Computed values

formula, space group, case, expt., method, remark, result
CaAg₂SiSe₄, No. 23, -, -, r²SCAN+D3(BJ), -, average volume per atom 24 A^3/atom
ScTi5N4, C2/m, -, -, r²SCAN, -, modulus of elasticity in shear 134 GPa; elastic modulus (E) 330 GPa
ordered Ba₀.₅Ca₀.₅Te, No. 166, absolute temperature 300 K, -, r²SCAN+rVV10, -, lattice contribution to the thermal conductivity parallel to a 4.3 W/(m K); lattice thermal conductivity κl in the b direction 4.3 W/(m K); κL along c 5.2 W/(m K)
AlN (10-10)–Ru₂P interface, -, -, -, r²SCAN with HSE06 band edges, this method failed its lab check, n-SBH 2.27 eV; p-SBH 3.34 eV
awaruite (FeNi₃), -, dilute limit of Mo doping, -, r²SCAN, it replaces Fe; with a chemical potential of -0.51 eV for the replaced atom, solution energy relative to the elemental solute 0.46 eV
Fm-3m ThGe(100) on F-43m HfPdSn(110), -, -, -, r²SCAN+rVV10, this method failed a lab check: work of separation, work of separation 2.46 J/m2
TiNiB, No. 63, -, -, r²SCAN, -, "unscreened Drude ħω_p 4.32 eV; minimum principal-axis bare plasma energy ħω_p,min 1.59 eV; lowest-energy plasmon 18.59 eV; fraction of incident sunlight absorbed by an opaque specimen 44 %; luminous transmittance T_lum for a 10 nm thin film 19 %; spectral extent of optical hyperbolicity 0.40 eV"
chalcopyrite AgInSe2, I-42d, -, volume = 27.27 Å³/atom (diffraction), r²SCAN, -, average volume per atom 28 A^3/atom
In₂S₃ (indium sulfide), No. 109, -, "In2S3 (γ, P-3m1): refractive index = 2.84 (300 K, Sb-doped)", r²SCAN+rVV10 shifted to the HSE06 gap, -, "refractive index for 589 nm light polarised normal to the c axis 2.27; n (E ∥ c, λ = 589 nm) 2.31"
AgAuF₄ (silver tetrafluoroaurate), No. 140, -, -, r²SCAN, -, Fröhlich coupling constant α for electrons 2.79; conduction-band polaron binding energy 76 meV; electron effective mass including polaronic renormalisation 3.4 m_0; dimensionless Fröhlich hole–phonon coupling constant 3.69; h⁺ polaron binding energy 102 meV; hole polaron effective mass 8.4 m_0
Rb₄H₃Cl, No. 65, -, -, HSE, -, theoretical smallest direct gap 4.24 eV; theoretical SOC-corrected band gap 4.24 eV
Sr₂CuAu₄Zn₃, No. 115, -, -, r²SCAN, -, ΔHf -0.5 eV/atom
Hf3Ti3Fe4Ni2, I4/mmm, -, -, vdW-DF2, -, average volume per atom 15 A^3/atom
Cu₂ZnSiTe₂Se₂, No. 5, -, -, r²SCAN + spin-orbit coupling, "The undoped crystal's own electrons and holes change the coefficient by 10 μV/K or more up to 10¹⁸ per cm³ at 600 K and up to 10¹⁹ at 900 K, and the second set's often at heavier doping and lower temperature too. Those values, of which some even have their sign reversed, hang on the gap, and on giving electrons and holes the same relaxation time. r2SCAN usually makes a gap too narrow. HSE06 gives these bands a gap of 1.24 eV", intrinsic carrier concentration ni at T = 600 K 4.5e+16 cm⁻³; intrinsic carrier concentration ni at T = 900 K 9.3e+17 cm⁻³
BaPdZnGa, No. 160, -, -, r²SCAN, "metallic, and in good metals electrons carry most of the heat", electronic thermal conductivity κe at 300 K estimated using the Wiedemann-Franz law 20 W/(m K); ratio of bulk modulus to shear modulus 2.75; longitudinal acoustic velocity 3.55 km s⁻¹; transverse acoustic velocity 1.76 km s⁻¹; mean sound velocity vm 1.97 km s⁻¹; TD 202 K; lower limit of lattice thermal conductivity 0.46 W/(m K)
Ca2InBi5, I4/mmm, -, -, r²SCAN+rVV10, -, average volume per atom 30 A^3/atom
TaSn₂S₄Se₂, No. 12, -, -, r²SCAN+rVV10, -, density of electronic states g(E) within roughly 0.2 eV on either side of the Fermi level 0.247 states/eV per atom
RbScO₂, No. 194, under 4.5 GPa pressure, -, HSE, -, lowest zone-center optical phonon frequency (negative if imaginary) 74.25 cm⁻¹
Mn6Si2B, P-62m, -, -, r²SCAN, -, density of states at the Fermi energy 0.44 per eV per atom
Pnma Na2S5(011) on Pca21 HfO2(110), -, -, -, r²SCAN+rVV10, -, work of separation 0.73 J/m2; shortest nearest-neighbor distance across the interface 1.61 Å; interface dipole potential 0.16 eV
BeGeN2, I-42d, "N on Ge's site, in equilibrium with the phases into which the crystal would decompose", -, r²SCAN with HSE06 band edges, -, ΔEf(q = +1) with the Fermi energy at the VBM 5.46 eV; ΔEf(q = 0) with the Fermi energy at the VBM 7.57 eV; ΔEf(q = -1) with the Fermi energy at the VBM 10.81 eV; ΔEf(q = -2) with the Fermi energy at the VBM 14.23 eV; ΔEf(q = -3) with the Fermi energy at the VBM 18.88 eV
La₄S₃, No. 220, -, -, r²SCAN, -, average volume per atom 25 A^3/atom
orthorhombic iodine, -, -, band gap = 1.3 eV, HSE, -, theoretical bandgap 1.7 eV
ScAl₂CON, No. 166, -, -, r²SCAN, -, ratio of bulk modulus to shear modulus 1.43; longitudinal acoustic velocity 10.3 km s⁻¹; transverse acoustic velocity 6.19 km s⁻¹; mean sound velocity vm 6.85 km s⁻¹; TD 914 K; lower limit of lattice thermal conductivity 2.5 W/(m K)
MgRh₂SnO₆, No. 146, -, -, r²SCAN, -, electron effective mass in the ab plane 1.4 m_0; electron effective mass along c 2.5 m_0
CuPuBr₅, No. 15, -, -, r²SCAN+U+rVV10, -, absolute local spin moment on Pu including SOC 3.95 Bohr magnetons; total spin moment (SOC included) 3.88 μB per formula unit
In₅N₄P, No. 160, -, -, GGA-PBEsol, -, ΔHf 0.1 eV/atom
bøgvadite (Na₂Ba₂SrAl₄F₂₀), -, -, -, r²SCAN, -, elastic modulus c46 1.3 GPa
HfTaNb₂, No. 123, -, -, r²SCAN, -, EFG Vzz (Hf) -3.37 ×10²¹ V/m²; η of the EFG at Hf 0.00; Hf quadrupolar coupling constant CQ (absolute value) 274 MHz; highest zero-field quadrupole resonance frequency of the Hf nuclei 58.8 MHz; EFG Vzz (Ta) 8.37 ×10²¹ V/m²; η of the EFG at Ta 0.00
HfI₄ (hafnium tetraiodide), No. 15, Ta_Hf, -, r²SCAN+rVV10 with HSE06 band edges, -, number of unpaired electrons in the +1 charge state 0.00; number of unpaired electrons in the 0 charge state 1; number of unpaired electrons in the -1 charge state 2
Sn4GeTe5, I4, -, -, r²SCAN shifted to the HSE06 gap + spin-orbit coupling, -, long-wavelength refractive index 6.88; high-frequency dielectric constant ε∞ 47.4; refractive index at 589 nm 3.56; optical birefringence (λ → ∞) 1.125; birefringence at 589 nm 1.957; direct absorption onset at α = 1 μm⁻¹ 0.40 eV
Mg₂TiIn₄, No. 139, -, -, r²SCAN, -, mean net atomic charge of Mg from Bader analysis 1.48 e; mean net atomic charge of Ti from Bader analysis 0.94 e; mean net atomic charge of In from Bader analysis -0.98 e